DFT results

Q: What does DFT (r2SCAN) give for Mg5RhCu [Cmcm]?
A: The formation energy is -0.12 eV per atom.

Q: What does r²SCAN+rVV10 give for Cl₆Fr₂Tc [Fm3̄m]?
A: The energy above hull is 0.0 meV/atom, the density is 4.57 g/cm³ and the formation energy with spin-orbit coupling is -1.761 eV/atom.

In the lab, NiC6N2H4Br2 (Pmc21) shows a volume of 14.22 Å³/atom (298 K, diffraction).
Task: estimate the r²SCAN+rVV10 result for NiC6N2H4Br2 [Pmc21].
Answer: volume 13.9 Å³ per atom

Q: What does DFT (r2SCAN) give for AlCu₄ScTiZn [P4/mmm]?
A: The volume is 13.8 Å³ per atom.

Task: estimate the hybrid DFT (HSE06) result for the (110) surface plane of Ag₃Al₂Cu [P4mm] (10.7 Å thick).
Answer: density of states within about 0.2 eV of the Fermi level 0.258 states/eV per atom

Q: What does r²SCAN+rVV10 give for trigonal Sb₂Te(0001) on rhombohedral MgAl₂Se₄(0001) (remark: this method failed a lab check: work of separation)?
A: The work of separation is 0.20 J/m².

Task: estimate the r²SCAN+rVV10 result for amorphous Al₂O₃-HfO₂ (molar ratio 55:45) (remark: a learned potential made the glass).
Answer: density 5.41 g/cm³

Task: estimate the DFT (r2SCAN) result for Ru₂ScSi [Cmcm].
Answer: quadrupole coupling size (Ru) 49.7 MHz, highest NQR line (Ru) 13.8 MHz, field gradient Vzz (Si) 2.74 ×10²¹ V/m² and field gradient's asymmetry (Si) 0.59

Task: estimate the r²SCAN+U result for CuO₄Y₂ [I4/mmm].
Answer: nearest neighbours (Cu–O) 1.93 Å and nearest neighbours (Y–O) 2.24 Å

Q: What does DFT (r2SCAN) give for AuHfPdRh [Pmmm]?
A: The states at Fermi level with spin-orbit coupling is 0.10 per eV per atom.

Q: What does r²SCAN+rVV10 give for α-magnesium bismuthide?
A: The rms displacement along one axis at 0 K (Mg) is 0.069 Å and the rms displacement along one axis at 0 K (Bi) is 0.039 Å.

Q: What does DFT (r2SCAN) give for CaO₂ (calcium peroxide) [I4/mmm]?
A: The quadrupole coupling size (O) is 18.6 MHz and the highest NQR line (O) is 5.58 MHz.

Q: What does hybrid DFT (HSE06) give for Ag₃PSe₄ [I4̄2m]?
A: The calculated least direct gap is 1.38 eV.

Task: estimate the DFT (r2SCAN) result for HfZrAuZn [Amm2].
Answer: electrons per atom (filled shells, Hf 5d) 3.1, band centre from the Fermi level (filled shells, Hf 5d) -2.03 eV, electrons per atom (filled shells, Zr 4d) 3.3, band centre from the Fermi level (filled shells, Zr 4d) -1.66 eV, electrons per atom (filled shells, Au 5d) 9.5 and band centre from the Fermi level (filled shells, Au 5d) -5.50 eV

Q: What does r²SCAN with HSE06 band edges give for zirconium incorporated on the yttrium sublattice (Zr_Y) in YScO₃ (yttrium scandate) [Pnma] (under the most favorable growth conditions for the defect)?
A: The formation energy with Fermi level at valence band top (charge +1) is -3.67 eV, the formation energy with Fermi level at valence band top (charge 0) is 1.38 eV, the formation energy with Fermi level at valence band top (charge -1) is 6.70 eV, the formation energy with Fermi level at valence band top (charge -2) is 12.35 eV and the formation energy with Fermi level at valence band top (charge -3) is 18.20 eV.

Task: estimate the r²SCAN+rVV10 result for AlBa₂S₅Sn [Cmc2₁].
Answer: sizes of spin moments (with spin-orbit coupling, Sn) 0.16 μB